Computed values

YTe (yttrium telluride) (P6₃/mmc, no. 194) by r2SCAN+rVV10 -> hull distance 62 meV per atom, energy of cohesion 4.94 eV/atom, N(EF) 0.25 per eV per atom, unenhanced Sommerfeld coefficient γ 1.16 mJ/(mol K²), mass density 6.14 g/cm3, formation enthalpy with spin-orbit coupling -1.508 eV/atom
Mn₃N₄ (manganese nitride) (Pnma, no. 62) by DFT (r2SCAN) -> hull distance 185 meV per atom, energy of cohesion 4.44 eV/atom, N(EF) 0.19 per eV per atom, unenhanced Sommerfeld coefficient γ 3.15 mJ/(mol K²), mass density 5.49 g/cm3
Nb₂CSb MAX phase (P6₃/mmc, no. 194) by DFT (r2SCAN) -> hull distance 65 meV per atom, energy of cohesion 6.23 eV/atom, N(EF) 0.52 per eV per atom, unenhanced Sommerfeld coefficient γ 4.92 mJ/(mol K²), mass density 8.31 g/cm3, formation enthalpy with spin-orbit coupling -0.477 eV/atom
intermetallic MoPd₈ (I4/mmm, no. 139) by DFT (r2SCAN) -> hull distance 0.0 meV per atom, energy of cohesion 4.36 eV/atom, N(EF) 0.80 per eV per atom, unenhanced Sommerfeld coefficient γ 16.92 mJ/(mol K²), mass density 11.76 g/cm3
pyrite-type PtSb2 (Pa-3) by DFT (r2SCAN) -> hull distance 0.0 meV per atom, energy of cohesion 4.12 eV/atom, N(EF) 0.04 per eV per atom, unenhanced Sommerfeld coefficient γ 0.33 mJ/(mol K²), mass density 10.59 g/cm3, formation enthalpy with spin-orbit coupling -0.516 eV/atom [measured: density = 10.964 g/cm³ (300 K), formation enthalpy = -159.6 kJ/mol (powder, high-temperature direct synthesis calorimetry)]
La₂Pt₄Ga₃P (lanthanum platinum gallium phosphide) (P4̄m2, no. 115) by DFT (r2SCAN) -> hull distance 63 meV per atom, energy of cohesion 5.33 eV/atom, N(EF) 0.55 per eV per atom, unenhanced Sommerfeld coefficient γ 12.9 mJ/(mol K²), mass density 11.26 g/cm3, formation enthalpy with spin-orbit coupling -1.064 eV/atom
ScAuIn (P-62m) by DFT (r2SCAN) -> hull distance 5 meV per atom, energy of cohesion 4.03 eV/atom, N(EF) 0.22 per eV per atom, unenhanced Sommerfeld coefficient γ 1.56 mJ/(mol K²), mass density 9.68 g/cm3, formation enthalpy with spin-orbit coupling -0.770 eV/atom
Sc3Zr2Ni2 (C2/m) by DFT (r2SCAN) -> hull distance 50 meV per atom, energy of cohesion 4.94 eV/atom, N(EF) 0.85 per eV per atom, unenhanced Sommerfeld coefficient γ 14.00 mJ/(mol K²), mass density 5.25 g/cm3